First-principles data

Calculations on TaRuNiCo [Pmmm] with DFT-LDA yield a heat of formation of -0.3 eV/atom. Calculations on BiSbI6 [P312] with PBE+D3(BJ) yield a heat of formation of -0.7 eV/atom. With r2SCAN+rVV10, we obtain for Pb2ZrS4 [I4/mmm] a heat of formation of -1.0 eV/atom. With r2SCAN meta-GGA, we obtain for hollandite KIr4O8 [C2/m] a heat of formation of -1.0 eV/atom. Calculations on LiV2F6 [P321] with r2SCAN+U yield a heat of formation of -3.2 eV/atom. With r2SCAN meta-GGA, we obtain for ordered GeSe0.5S1.5 [Pc] a heat of formation of -0.4 eV/atom. With DFT (PBE), we obtain for NbWSi4 [Cmmm] (remark: doubtful: it includes the strain energy of another functional's geometry) a heat of formation of -0.4 eV/atom. Calculations on NiAs-type TiTe with r2SCAN meta-GGA yield a heat of formation of -0.7 eV/atom. Calculations on PbSbO2I [Cmcm] with r2SCAN+rVV10 yield a heat of formation of -1.3 eV/atom. Calculations on Ti2B2C [P6_3/mmc] with DFT (PBE) yield a heat of formation of -1.0 eV/atom. With r2SCAN+rVV10, we obtain for NaLi2F3 [P-62m] a heat of formation of -3.0 eV/atom. With optB86b-vdW, we obtain for ordered W0.75Mo0.25TeSe [Pm] (remark: doubtful: it includes the strain energy of another functional's geometry) a heat of formation of -0.3 eV/atom. With rev-vdW-DF2, we obtain for LiMgN [P4/nmm] a heat of formation of -0.6 eV/atom. Calculations on NaBH3 [P6_3mc] with r2SCAN meta-GGA yield a heat of formation of -0.4 eV/atom. Calculations on Bi(IO3)3 [R-3] with r2SCAN+rVV10 yield a heat of formation of -0.6 eV/atom. With r2SCAN+rVV10, we obtain for HfMo2N3 [C2/m] (remark: doubtful: it includes the strain energy of another functional's geometry) a heat of formation of -1.0 eV/atom. With DFT (PBE), we obtain for TiAgAl2 [P4/mmm] a heat of formation of -0.3 eV/atom. With r2SCAN+rVV10, we obtain for SnO [P2_1/c] a heat of formation of -1.4 eV/atom. Experimentally, SnO (romarchite, P4/nmm) has a formation enthalpy of -285.8 kJ/mol. With r2SCAN+rVV10, we obtain for Mg2CrRuO6 [P-31c] a heat of formation of -2.2 eV/atom. Calculations on BaAl2Si2O8 [R-3] with r2SCAN meta-GGA yield a heat of formation of -3.2 eV/atom. Measurements on BaAl2Si2O8 (phase not stated) find a formation enthalpy of -4222.1 kJ/mol (298 K). With PET-OMat-S (machine-learned potential), we obtain for NiRu2Al [F-43m] a heat of formation of -0.1 eV/atom. With r2SCAN+rVV10, we obtain for TlPb2InS4 [Cmmm] a heat of formation of -0.7 eV/atom. With DFT-LDA, we obtain for NbSiC2 [P-4m2] (remark: doubtful: it includes the strain energy of another functional's geometry) a heat of formation of 0.2 eV/atom. With r2SCAN+rVV10, we obtain for K3Be2F7 [P2_12_12] (no spin) a heat of formation of -3.3 eV/atom. Calculations on Rb2NdScSe4 [R-3m] with r2SCAN+rVV10 yield a heat of formation of -1.9 eV/atom. Calculations on CaZn5 [P6/mmm] with optB88-vdW yield a heat of formation of -0.3 eV/atom. When CaZn5 (P6/mmm) is measured, the formation enthalpy is -33 kcal/mol (hexagonal, 298 K). Calculations on K3VSe4 [R3c] with DFT (PBE) yield a heat of formation of -1.0 eV/atom. With r2SCAN meta-GGA, we obtain for VNbCS [R3m] a heat of formation of -0.9 eV/atom. Calculations on KFeBr3 [Pnma] with r2SCAN+rVV10 yield a heat of formation of -1.2 eV/atom. Calculations on rock-salt CaS [Fm-3m] with r2SCAN meta-GGA yield a heat of formation of -2.5 eV/atom. Experimentally, it has a formation enthalpy of -480 kJ/mol, or -2.5 eV/atom (298 K). Calculations on FeOBr [Pca21] with r2SCAN+U yield a heat of formation of -1.2 eV/atom. Calculations on KScCl2F2 [P4/mmm] with r2SCAN meta-GGA yield a heat of formation of -3.2 eV/atom.